1. Pd5AlI2 in I4/mmm, free-standing 2D crystal, 1 layer: PBE+D3(BJ) cleaving energy 0.59 J/m^2
2. Na2Nb4O11 in Cm: r²SCAN ρ 4.43 g/cm3, E_compound − E_competing phases 32 meV/atom, E_coh per atom 6.26 eV per atom; vs measured: Na2Nb4O11 (C2/c): density 4.75 g/cm³ (directly measured density)
3. Sc2Zr3N6 in C2/m: r²SCAN cell volume per atom 12.8 Å³/atom
4. CuGaSnSe4 in I-4: DD-r²SCANH with spin-orbit coupling calculated bandgap 1.35 eV; vs measured: CuGaSnSe4 (tetragonal): band gap 1.42 eV
5. Sb2O3 in R-3m: GGA-PBE ρ 4.63 g/cm3, E_compound − E_competing phases 15 meV/atom, E_coh per atom 4.22 eV per atom; vs measured: Sb2O3 (phase not stated): cohesive energy 4.14 eV per atom (heats of formation); Sb2O3 (valentinite, Pccn): density 5.76 g/cm³ (printed as specific gravity)
6. LiBeN in P21/c: r²SCAN+rVV10 cell volume per atom 7.9 Å³/atom; vs measured: volume 8.58 Å³/atom (diffraction)
7. La2Se2S in P-3m1: SevenNet-l3i5 (machine-learned potential) (remark: doubtful: it relaxed to a cell whose proportions differ from the given one's by over 8%) minimum optical phonon frequency ω_min at the Γ point (imaginary modes negative) 67.49 cm^-1
8. Cs5Ag2Cl4 in P4/mmm: vdW-DF3-opt2 cell volume per atom 33.1 Å³/atom
9. TaZr2TiN4 in P4/mmm: GGA-PBEsol minimum optical phonon frequency ω_min at the Γ point (imaginary modes negative) 132.8 cm^-1, e-ph resistivity at 300 K (I ∥ ab) 27.20 μΩ-cm, c-axis resistivity due to electron-phonon scattering at 300 K 21.52 μΩ-cm, electron-phonon coupling constant λ 1.479, electron mean free path (EMFP) at 300 K 2.689 nm
10. U2CN2 in P-3m1: r²SCAN net magnetization 0.40 μB per atom
11. CsNaO in Cmcm: r²SCAN ρ 3.74 g/cm3, E_compound − E_competing phases 192 meV/atom, E_coh per atom 2.58 eV per atom
12. CaO2H2 in P21/c: GGA-PBE formation energy per atom -1.85 eV per atom; vs measured: CaO2H2 (portlandite, P-3m1): formation enthalpy -985.2 kJ/mol (298.15 K)